{"formula": "Cu₁₁P₃", "sg": "Amm2", "xc": "r²SCAN", "imaginary dielectric function ε_2 (interband only) at 3 eV": 14, "imaginary dielectric function ε_2 (interband only) at 5 eV": 7.8}
{"formula": "HfMgO₃", "sg": "R3̄", "case": "free holes", "xc": "r2SCAN+SOC", "thermopower at room temperature for a doping level of 1e+18 cm⁻³ [uV/K]": 836, "thermopower at room temperature for a doping level of 1e+19 cm⁻³ [uV/K]": 637, "thermopower at room temperature for a doping level of 1e+20 cm⁻³ [uV/K]": 439, "thermopower at room temperature for a doping level of 1e+21 cm⁻³ [uV/K]": 240}
{"formula": "CuPt₄", "sg": "I4/m", "xc": "HISS", "remark": "without LO-TO splitting", "maximum zone-center phonon frequency (no LO-TO splitting) [cm-1]": 193}
{"formula": "MgFe2Cr3O8", "sg": "Cm", "xc": "r2SCAN+U", "shear modulus of elasticity [GPa]": 69.7, "Young's modulus E [GPa]": 186, "lateral contraction ratio ν": 0.33, "theoretical density [g/cc]": 4.71, "incompressibility K [GPa]": 186, "universal anisotropy index (5G_V/G_R + K_V/K_R − 6)": 0.62}
{"formula": "melt-quenched amorphous Sn₀.₅₁Ge₀.₂₉W₀.₂O₂.₂", "xc": "r2SCAN+rVV10", "remark": "a learned potential made the glass", "mass per unit volume [g/cc]": 5.78}
{"formula": "GaGe₂Mg₂Y", "sg": "Pmc2₁", "xc": "r²SCAN", "bare conduction-electron plasma energy E_p [eV]": 3.53, "minimum principal-axis bare plasma energy ħω_p,min [eV]": 3.02, "lowest plasmon energy [eV]": 14.56, "fraction of incident sunlight absorbed by an opaque specimen [%]": 40, "daylight transmittance of a 10 nm film [%]": 18, "width of the energy range where the principal components of Re ε differ in sign [eV]": 0.00}
{"formula": "F₆Rb₂SbTl", "sg": "R3", "xc": "r2SCAN+SOC", "SOC-corrected r2SCAN band gap [eV]": 4.10}
{"formula": "TlInS2", "sg": "R-3m", "xc": "r²SCAN", "clamped-ion dielectric permittivity ε(∞)": 8.76, "phonon contribution to the static permittivity": 31.5, "refractive index": 2.96, "n_max − n_min": 0.378, "normal-incidence reflectance below the band gap": 0.245, "electronic polarizability [Å³ per formula unit]": 16.7, "measured": "TlInS2 (C2/c): electronic permittivity = 6.55 (in the basal plane, 300 K, Wemple-DiDomenico fit to the visible and near-infrared index), refractive index = 2.58 (at 1100 nm, in the basal plane, 300 K, reflection and transmission)"}